DFT results

GW (G₀W₀@r2SCAN) predicts that Ga3ScN4 (No. 8) has a calculated direct band gap of 3.61 eV, a quasiparticle weight at the valence band maximum of 0.77, a quasiparticle weight at the conduction band minimum of 0.82, a bandgap calculated with spin–orbit coupling (SOC) of 3.50 eV and a calculated lowest direct bandgap including spin-orbit interaction of 3.61 eV.
r2SCAN predicts that Cu2GeO3 (Pma2) has a calculated direct band gap of 1.00 eV.
HSE06 predicts that GaYPo2 (No. 166) has a calculated direct band gap of 1.02 eV and a bandgap calculated with spin–orbit coupling (SOC) of 0.00 eV.
HSE06 gives NbPrBa2O6 (No. 148) (remark: 4f levels left out) a calculated direct band gap of 4.63 eV.
HSE06 gives Li3SbS4 (I-42m) a calculated direct band gap of 3.37 eV, a bandgap calculated with spin–orbit coupling (SOC) of 3.31 eV and a calculated lowest direct bandgap including spin-orbit interaction of 3.35 eV.
HSE06 gives CeK3Cl6 (No. 148) a calculated direct band gap of 4.83 eV.
r2SCAN predicts that Sn2P2S6 (Pc) has a calculated direct band gap of 2.42 eV.
HSE06 gives BaMoP2O8 (No. 12) a calculated direct band gap of 1.92 eV.
HSEsol gives cobalt antimonate (CoSb2O6) (No. 136) a calculated direct band gap of 1.96 eV. Experimentally, it has an optical gap of 1.82 eV (powder, UV-visible spectroscopy).
GW (G₀W₀@r2SCAN) gives Mg2NaKSi4O10F2 (No. 12) a calculated direct band gap of 9.25 eV, a quasiparticle weight at the valence band maximum of 0.82 and a quasiparticle weight at the conduction band minimum of 0.88.
HSE06 gives MgTa2O6 (P42/mnm) a calculated direct band gap of 4.49 eV, a bandgap calculated with spin–orbit coupling (SOC) of 4.45 eV and a calculated lowest direct bandgap including spin-orbit interaction of 4.49 eV. Experimentally, it has a band gap of 4.28 eV (absorption edge in optical transmission).
HSE06 gives CdKRb2Cl5 (No. 71) a calculated direct band gap of 5.00 eV and a bandgap calculated with spin–orbit coupling (SOC) of 4.94 eV.
HSE06 predicts that Nb2Rb5S4Cl9 (No. 71) has a calculated direct band gap of 2.62 eV and a bandgap calculated with spin–orbit coupling (SOC) of 2.61 eV.
r2SCAN+U gives NpTlNaCl5 (No. 15) a calculated direct band gap of 2.69 eV and a bandgap calculated with spin–orbit coupling (SOC) of 2.36 eV.
HSE06 predicts that ZrCuSiAs-type ZnLaAsO has a calculated direct band gap of 1.31 eV, a bandgap calculated with spin–orbit coupling (SOC) of 1.19 eV and a calculated lowest direct bandgap including spin-orbit interaction of 1.19 eV. When ZnLaAsO (P4/nmm) is measured, the band gap is 1.5 eV (tetragonal ZrCuSiAs-type, quoted from earlier work).
HSE06 predicts that Cd2SeS (I-42d) has a calculated direct band gap of 1.75 eV, a bandgap calculated with spin–orbit coupling (SOC) of 1.67 eV, a ρ_calc of 5.14 g/cc and a formation energy with respect to competing phases of 5 meV per atom.
HSE06 predicts that MgCN2 (I-42d) has a calculated direct band gap of 5.18 eV, a ρ_calc of 3.55 g/cc and a formation energy with respect to competing phases of 508 meV per atom.
HSE06 gives Ba2BiInTe5 (Cmc21) a calculated direct band gap of 1.48 eV, a bandgap calculated with spin–orbit coupling (SOC) of 1.16 eV and a calculated lowest direct bandgap including spin-orbit interaction of 1.16 eV.
r2SCAN+U predicts that VB2O4 (No. 15) has a calculated direct band gap of 3.69 eV.
HSE06 predicts that C18H16O5 (No. 2) has a calculated direct band gap of 3.83 eV and a bandgap calculated with spin–orbit coupling (SOC) of 3.81 eV.
HSE06 gives Fe2NaF6 (No. 102) a calculated direct band gap of 3.81 eV.
r2SCAN+U predicts that PmMo3B4O12 (No. 155) (remark: 4f levels left out) has a calculated direct band gap of 4.29 eV.
HSE06 predicts that ReGd4Br4 (No. 130) has a calculated direct band gap of 0.53 eV.
HSE06 gives Bi2InS4F (C2/m) a calculated direct band gap of 2.65 eV, a bandgap calculated with spin–orbit coupling (SOC) of 2.23 eV and a calculated lowest direct bandgap including spin-orbit interaction of 2.36 eV.
HSEsol gives m-gallium telluride a calculated direct band gap of 1.70 eV. Experimentally, it has a band gap of 1.66 eV (layered, 300 K).
HSE06 predicts that VTiLa2O6 (No. 14) has a calculated direct band gap of 1.82 eV.
HSE06 predicts that ZnCu2SiTeS3 (No. 8) has a calculated direct band gap of 1.90 eV.
HSE06 gives C6H4Cl2O2S (No. 14) a calculated direct band gap of 4.20 eV and a bandgap calculated with spin–orbit coupling (SOC) of 4.17 eV.
HSE06 predicts that Ag3SbTe2S2 (C2) has a calculated direct band gap of 0.97 eV and a bandgap calculated with spin–orbit coupling (SOC) of 0.98 eV.
HSE06 predicts that GaGeSbSe (P3m1) has a calculated direct band gap of 0.71 eV, a bandgap calculated with spin–orbit coupling (SOC) of 0.61 eV and a calculated lowest direct bandgap including spin-orbit interaction of 0.64 eV.
HSE06 predicts that antiperovskite BiCa3N has a calculated direct band gap of 1.03 eV.
HSE06+D3 predicts that ZrBr2 (P63/mmc) has a calculated direct band gap of 1.90 eV, a ρ_calc of 5.94 g/cc and a formation energy with respect to competing phases of -88 meV per atom. Experiment gives ZrBr2 (phase not stated) a density of 5 g/cm³.